Simulation summary

Formula & Space group & Case & Theory & Energy of formation [eV/atom] & experiment \\
\hline
K3Li2Au & P4/nmm & - & DFT (r2SCAN) & -0.17 & - \\
Ag$_{2}$ZrCl$_{6}$ & No. 162 & - & r²SCAN+rVV10 & -1.50 & - \\
PtGe$_{2}$ & No. 205 & - & DFT (PBE) & -0.26 & - \\
LaCoO3 & R-3c & no spin & r²SCAN+U & -2.53 & LaCoO3 (R-3c): formation enthalpy -1232 kJ/mol (powder, 298.15 K, acid solution calorimetry) \\